DFT results

SCAN+rVV10 gives fergusonite LuNbO4 (C2/c) (remark: doubtful: it includes the strain energy of another functional's geometry) a formation energy from the elements of -3.54 eV per atom.
r2SCAN+rVV10 predicts that C2H7NO3S (P21/c) has a formation energy from the elements of -0.65 eV per atom.
rMS-RPBEl predicts that IrGaO4 (I4_1md) has a formation energy from the elements of -0.95 eV per atom.
GGA-PBEsol gives TiMoAu (P4/nmm) a formation energy from the elements of -0.34 eV per atom.
PET-OMATPES (a learned potential that was trained on r2SCAN), at its own relaxed structure and not DFT's gives Heusler Co2MnSi a formation energy from the elements of -0.54 eV per atom. Measurements on it find a formation enthalpy of -169.6 kJ/mol (powder, 298 K, high-temperature direct synthesis calorimetry).
r2SCAN meta-GGA gives Hf5Sn4 (P63/mcm) a formation energy from the elements of -0.44 eV per atom.
SCAN predicts that CsCl-type CsI (Pm-3m) has a formation energy from the elements of -1.75 eV per atom. Experimentally, it has a formation enthalpy of -346.6 kJ/mol (B2, 298.15 K).
r2SCAN meta-GGA predicts that Ba3CdO4 (R-3c) has a formation energy from the elements of -2.33 eV per atom.